First-principles data

Ag2SiS3 in Cc, holes in the valence band by HSE06 + spin-orbit coupling → largest ratio of power factor to scattering time at 300 K 21 ×10¹⁰ W/(m K² s), largest ratio of power factor to scattering time at 600 K 28 ×10¹⁰ W/(m K² s), largest ratio of power factor to scattering time at 900 K 30 ×10¹⁰ W/(m K² s)
MnFeAs4 in P2/m by DFT-r2SCAN → average Bader charge of Mn 0.79 e, average Bader charge of Fe 0.38 e, average Bader charge of As -0.29 e
La3Ru2Ga4 in C2/m by DFT-r2SCAN → bulk modulus B 79 GPa
wurtzite InP in P63mc, uniaxial strain ε = -0.75% along [1-100] by SCAN+rVV10 → calculated electronic band gap 1.06 eV; vs measured: InP (P63mc): band gap 1.42 eV (nanostructure, 300 K, photoluminescence)
Cmcm Pd3S(110) on Fm-3m Cu(111), fit 2 by r²SCAN+rVV10 → work of separation per unit area 2.52 J/m^2, minimum atom–atom distance between film and substrate 2.41 Å, work function difference (Pd3S minus Cu) 0.122 eV
rhombohedral graphite (C) in R-3m, T = 600 K by r²SCAN+rVV10 (remark: metallic, and in good metals electrons carry most of the heat; the lattice part leaves out scattering by electrons, so may be too high) → lattice thermal conductivity κL 370 W m-1 K-1, lattice thermal conductivity without isotope scattering 380 W m-1 K-1, lattice contribution to the thermal conductivity with 100 nm grains 210 W m-1 K-1, phonon thermal diffusivity Dph 120 mm²/s, constant-volume volumetric heat capacity ρc_v 3.12 MJ/(m³ K), anharmonic phonon linewidth as a percentage of phonon frequency (weighted by heat capacity) 0.44
Sc2GeC in P63/mmc by DFT-r2SCAN → NN Sc–C separation 2.28 Å, NN Sc–Ge separation 2.96 Å
calcite CaCO3 in R-3c, holes by HSE06 + spin-orbit coupling → Seebeck coefficient S at T = 300 K and doping concentration 1e+18 cm⁻³ 763 μV K⁻¹, Seebeck coefficient S at T = 300 K and doping concentration 1e+19 cm⁻³ 565 μV K⁻¹, Seebeck coefficient S at T = 300 K and doping concentration 1e+20 cm⁻³ 367 μV K⁻¹, Seebeck coefficient S at T = 300 K and doping concentration 1e+21 cm⁻³ 178 μV K⁻¹
TaPd2 in Cmcm, +0.8% biaxial strain in the (001) plane by DFT-HSE06 (remark: doubtful) → lowest ω_opt(Γ) (< 0 if imaginary) 26.12 1/cm
VGeSi in P3212 by DFT-r2SCAN → per-atom electron population of the occupied Si(3p) states 2.7, DOS-weighted average of E − EF over occupied Si 3p states -4.59 eV
Cs2GeCl4 in C2/m by r²SCAN+rVV10 → E_f -1.80 eV atom⁻¹
Li2NbVSe4 in P-6m2 by PET-OMat-S (machine-learned potential) → lowest ω_opt(Γ) (< 0 if imaginary) 43.98 1/cm
HfAuGa in P-62m by LDA (VWN) → density of states within about 0.2 eV of the Fermi energy 0.606 states/eV per atom
CaMgTe2Mo2O12 in P-4 by SOGGA11 → E_onset (α = 10 μm⁻¹) 3.285 eV, R at 589 nm 16.14 %, refractive index at 589 nm 2.343, extinction coefficient k at 589 nm 0.000, refractive index at 193 nm 2.404, extinction coefficient k at 193 nm 1.005
TiVCAs in P-3m1 by DFT-r2SCAN → interband imaginary permittivity ε″ at 0.5 eV 70, interband imaginary permittivity ε″ at 0.75 eV 57, interband imaginary permittivity ε″ at 1 eV 41, interband imaginary permittivity ε″ at 1.25 eV 36, interband imaginary permittivity ε″ at 1.5 eV 31, interband imaginary permittivity ε″ at 2 eV 19
Sc4Ag3Zn2 in C2/m by DFT-r2SCAN → magnetic polarization J 0.050 T, P(EF) -3 %